Calculations on MnFe2Ni in No. 139 with r²SCAN yield an atomic volume of 11.7 Å^3/atom.

Calculations on LaYSb in No. 139 with r2SCAN+rVV10 yield an atomic volume of 31.1 Å^3/atom.

With r²SCAN, we obtain for Cu4Te2SeS in No. 121 an atomic volume of 21.5 Å^3/atom.

Calculations on Pd7InAs2 in No. 139 with r2SCAN+rVV10 yield an atomic volume of 16.2 Å^3/atom.

With r²SCAN, we obtain for Sr2CuWO6 in No. 139 an atomic volume of 12.4 Å^3/atom. In the lab, Sr2CuWO6 (I4/m) shows a volume of 12.40 Å³/atom (diffraction).

With r2SCAN+rVV10, we obtain for Mg2LaTaO6 in No. 148 an atomic volume of 12.8 Å^3/atom.

With PET-OMat-S (machine-learned potential), we obtain for Ta3In in No. 223 an atomic volume of 18.8 Å^3/atom.

Calculations on LiSbO3 in Pnna with r²SCAN yield an atomic volume of 10.8 Å^3/atom. Measurements on it find a volume of 10.78 Å³/atom (diffraction).

With optB86b-vdW, we obtain for PtTe in No. 166 an atomic volume of 23.1 Å^3/atom. In the lab, it shows a volume of 22.65 Å³/atom (diffraction).

With r²SCAN, we obtain for YZr9O20 in P1 an atomic volume of 11.6 Å^3/atom.

Calculations on Ba2CaSe2F2 in No. 115 with PBEsol yield an atomic volume of 26.0 Å^3/atom.

Calculations on FeCoSi4 in No. 64 with r²SCAN yield an atomic volume of 12.5 Å^3/atom.

With PBEsol, we obtain for SrAg2SnS4 in No. 23 (ε_[010] = -2.4%, uniaxial) an atomic volume of 22.9 Å^3/atom.

Calculations on Y6BiSb5 in No. 12 with r2SCAN+rVV10 yield an atomic volume of 29.8 Å^3/atom.

With r²SCAN, we obtain for RuIrGaAl in Pmmm an atomic volume of 13.4 Å^3/atom.

Calculations on GaSc2N3 in Cmcm (-3% biaxial strain in the (100) plane) with r²SCAN yield an atomic volume of 12.3 Å^3/atom.

With r²SCAN, we obtain for Sr2NiRh4As3 in No. 115 an atomic volume of 18.1 Å^3/atom.

With PBEsol, we obtain for Th4N2Bi2SO in C222 (+0.5% biaxial strain in the (100) plane) an atomic volume of 22.8 Å^3/atom.

With r²SCAN, we obtain for CuH4P2O6 in No. 14 an atomic volume of 10.5 Å^3/atom.

With r2SCAN+rVV10, we obtain for MgNi5As4 in No. 164 an atomic volume of 14.9 Å^3/atom.

Calculations on TaRhCoHg in No. 119 with PBEsol yield an atomic volume of 14.8 Å^3/atom.

Calculations on TiIrCu in Cmcm with r²SCAN yield an atomic volume of 14.5 Å^3/atom.

Calculations on Sc3GeTe2 in No. 164 with r2SCAN+rVV10 yield an atomic volume of 23.8 Å^3/atom.

With PBEsol, we obtain for B2 CoGa in Pm-3m (at 9 GPa) an atomic volume of 11.0 Å^3/atom. In experiments on CoGa (Pm-3m) at ambient pressure, the volume is 11.92 Å³/atom (diffraction).